First-principles data

Crystal	Space group	Case	Theory	Result	observed
PdAgZn₂	No. 225	-	r²SCAN	bandwidth of hyperbolic dispersion 0.00 eV; CIELAB chroma 40; L* 95; a* value -8; CIE 1976 colour parameter b* 39; minimum ħω_p over polarizations 9.03 eV	-
Ir2NbAl	P63/mmc	-	GGA-PBE	ρ 13.05 g/cm^3; E_compound − E_competing phases 82 meV per atom; cohesive energy (E_coh) 6.92 eV/atom; density of states at the Fermi level 0.57 per eV per atom	-
NaBaNiGa	Cmcm	wavelength: 633, thickness: 10	GGA-PBEsol	volume-normalized absorption cross-section of a small spherical particle in water, averaged over λ = 400–700 nm 35.9 μm² per μm³; volume-normalized absorption cross-section of a small spherical particle in water, averaged over λ = 700–1350 nm 9.9 μm² per μm³; imaginary part of the interband dielectric function averaged over 800–2500 nm 28.8	-
ScSbTe	No. 129	-	r²SCAN	E_compound − E_competing phases 81 meV per atom; density of states at the Fermi level 0.18 per eV per atom	-
CsNaHfCl₆	No. 216	-	r2SCAN+rVV10	E_f -2.26 eV/atom	-
caesium nickel chloride	No. 221	-	GGA-PBE	ρ 4.07 g/cm^3; E_compound − E_competing phases 101 meV per atom; cohesive energy (E_coh) 3.11 eV/atom	-
zinc-blende indium monoantimonide	-	-	LDA	mean atomic volume 33.2 A^3/atom	volume 33.85 Å³/atom (diffraction)
KCuTiS₃	No. 62	-	r²SCAN	ρ 3.31 g/cm^3; E_compound − E_competing phases -5 meV per atom; cohesive energy (E_coh) 4.36 eV/atom	-